Simulation summary

PBEsol run on CrSn₂ (#140) finished: average volume per atom = 18.5 A^3/atom [experimental value: CrSn2 (Fddd): volume 19.60 Å³/atom (diffraction)]
r2SCAN run on MnCoSi (#194) (remark: doubtful) finished: average volume per atom = 11.8 A^3/atom [experimental value: MnCoSi (Pnma): volume 12.34 Å³/atom (diffraction)]
PBEsol run on RuNi₃Co₂ (#156) finished: average volume per atom = 11.0 A^3/atom
r2SCAN+rVV10 run on RbAlP₂S₇ (#5) finished: average volume per atom = 23.8 A^3/atom
PBEsol run on RbLi₂SbBr₆ (#148), +0.8% isotropic strain within the (0001) plane finished: average volume per atom = 33.8 A^3/atom
PBEsol run on Cd₂HgZn₃S₆ (#156), -1% isotropic strain within the (10-10) plane finished: average volume per atom = 21.7 A^3/atom
r2SCAN run on SmN (#225) finished: average volume per atom = 16.1 A^3/atom [experimental value: volume 15.89 Å³/atom (diffraction)]
rVV10 run on As₄O₂SeS₃ (#1) finished: average volume per atom = 21.6 A^3/atom
PBEsol+D3(BJ) run on Ca3Mg (Pm-3m) finished: average volume per atom = 33.3 A^3/atom
r2SCAN run on ZrTa₂Nb₆ (#12) finished: average volume per atom = 18.5 A^3/atom
PBEsol run on Sr₃In₂SnGe (#44) finished: average volume per atom = 31.4 A^3/atom
r2SCAN+U run on CuTi₁₆V₇O₄₀ (#2) finished: average volume per atom = 10.7 A^3/atom
PET-OMAD-S (machine-learned potential) run on AgCuSb (#216) finished: average volume per atom = 18.9 A^3/atom
PBEsol run on ZrRh₄Ga₃ (#166), -2% isotropic strain within the (0001) plane finished: average volume per atom = 14.1 A^3/atom
r2SCAN run on TiNb₃B₄ (#8) finished: average volume per atom = 11.2 A^3/atom
r2SCAN run on cubic DyH₂ finished: average volume per atom = 11.6 A^3/atom [experimental value: volume 11.72 Å³/atom (diffraction)]
vdW-DF-cx run on AlIr₂Sn₂ (#164) finished: average volume per atom = 18.1 A^3/atom
r2SCAN run on Ti₆CuGa (#123) finished: average volume per atom = 15.9 A^3/atom
HSE06+D3 run on fcc Ar (#225) finished: average volume per atom = 42.5 A^3/atom
r2SCAN run on CaZr₄N₆ (#63) finished: average volume per atom = 13.0 A^3/atom
r2SCAN run on NaYW₂O₈ (#82) finished: average volume per atom = 12.6 A^3/atom
AM05 run on Sr₂MgIn₃ (#8) finished: average volume per atom = 29.5 A^3/atom
r2SCAN run on NbMo₁₅ (#221) finished: average volume per atom = 15.8 A^3/atom
r2SCAN+rVV10 run on Zr₃TeBr₇ (#156) finished: average volume per atom = 30.2 A^3/atom
r2SCAN+D4 run on HgTe (#62) finished: average volume per atom = 33.8 A^3/atom [experimental value: HgTe (F-43m): volume 33.85 Å³/atom (diffraction)]
r2SCAN+U run on BiMnOsO₆ (#102) finished: average volume per atom = 12.6 A^3/atom
revPBE+D3 run on CaB₃O₃(OH)₅·4H₂O (#14) finished: average volume per atom = 8.3 A^3/atom
r2SCAN+rVV10 run on RbAgReBr₆ (#163) finished: average volume per atom = 34.2 A^3/atom
r2SCAN run on VNb₅Sn₂ (#115), +0.8% isotropic strain within the (100) plane finished: average volume per atom = 18.2 A^3/atom
r2SCAN run on Zr₂NS (#194) finished: average volume per atom = 15.0 A^3/atom
r2SCAN run on ScAu₃Zn₂ (#164) finished: average volume per atom = 16.9 A^3/atom
r2SCAN run on Ba₂Co₄Si₅ (#63) finished: average volume per atom = 16.6 A^3/atom